At the PBEsol level, NaCl-type scandium antimonide shows an average volume per atom of 24 Å³ per atom. In the lab, it shows a volume of 24.87 Å³/atom (diffraction).